Computed values

We ran r²SCAN+D3(BJ)-ATM on monoclinic Al4B2N4AsP (Cm, #8) (fixed Ga4B2N4AsP cell) and found that its theoretical band gap is 1.09 eV.

We ran r2SCAN on rhombohedral YMg3Ni7Rh (R3m, #160) and found that its theoretical band gap is 0.00 eV.

When triclinic SnC2N2Se2 (P-1, #2) (fixed SnC2N2S2 cell) is calculated with rev-vdW-DF2, the theoretical band gap is 1.96 eV.

When Hf2GaC (R3m) (at 6 GPa) is calculated with WC, the theoretical band gap is 0.00 eV.

When gersdorffite-P213 (nickel arsenide sulfide) is calculated with HSE06, the theoretical band gap is 0.00 eV.

We ran r2SCAN on orthorhombic NbPtSi (Pnma, #62) and found that its theoretical band gap is 0.00 eV.

We ran r²SCAN+rVV10 on Ag2Sn3I8 (C2/m) and found that its theoretical band gap is 2.05 eV.

When A-type lanthanum(III) oxide ((11-20) plane strained biaxially by -2%) is calculated with PBE0@PBE, the theoretical band gap is 6.32 eV. In the lab, unstrained La2O3 (P-3m1) shows a band gap of 6.0 eV (indirect, approximate).

We ran HSE06 on triclinic C8H20Cl2CoN4O4 (P-1, #2) and found that its theoretical band gap is 4.23 eV.

When the (100) surface of NiAu5 (C2/m) (17.5 Å film) is calculated with HSE06, the theoretical band gap is 0.00 eV.

We ran PBEsol on cubic Ho4GaS3 (Pm-3m, #221) (remark: 4f levels left out) and found that its theoretical band gap is 0.00 eV.

We ran HSE06 on triclinic GaSeS (P1, #1) and found that its theoretical band gap is 1.84 eV.

We ran HSE06 on rhombohedral boron subphosphide (R-3m, #166) and found that its theoretical band gap is 3.26 eV. Experiment gives it a band gap of 3.35 eV.

We ran HSE06+D3(BJ) on monoclinic SnPt4Se10 (C2/m, #12) (pressure: 3 GPa) and found that its theoretical band gap is 0.00 eV.

We ran r2SCAN on orthorhombic Sr3Al8 (Immm, #71) and found that its theoretical band gap is 0.00 eV.

We ran r2SCAN on rhombohedral LaYBi2 (R-3m, #166) ((10-10) plane strained biaxially by -1%) and found that its theoretical band gap is 0.00 eV.